{"compound": "SrAl2Si2", "space_group": "#164", "experiment": "bulk modulus 64 GPa (alpha, trigonal CaAl2Si2-type, powder, 300 K, high-pressure synchrotron XRPD)", "method": "r2SCAN meta-GGA", "shear modulus [GPa]": 44.8, "Young modulus [GPa]": 109, "Poisson's ratio": 0.22, "mass density [g/cm3]": 2.90, "incompressibility K [GPa]": 63.3, "universal elastic anisotropy (AU)": 0.35}
{"compound": "Sc3Se3S", "space_group": "#214", "method": "r2SCAN meta-GGA", "shear modulus [GPa]": 44.1, "Young modulus [GPa]": 107, "Poisson's ratio": 0.22, "mass density [g/cm3]": 4.35, "incompressibility K [GPa]": 63.3, "universal elastic anisotropy (AU)": 0.18}